DFT results

[SevenNet-0 (machine-learned potential)] VTa₂N₃ in Amm2: V/N = 10.4 Å^3/atom
[DFT-LDA] ordered Ge₀.₁₂₅Si₀.₈₇₅ in I4̄2m: V/N = 20.1 Å^3/atom
[r2SCAN meta-GGA] AlLaSeS in Pm: V/N = 23.9 Å^3/atom
[r2SCAN+U] CuK₂F₄ in Cmce: V/N = 15.5 Å^3/atom; vs measured: volume 15.85 Å³/atom (diffraction)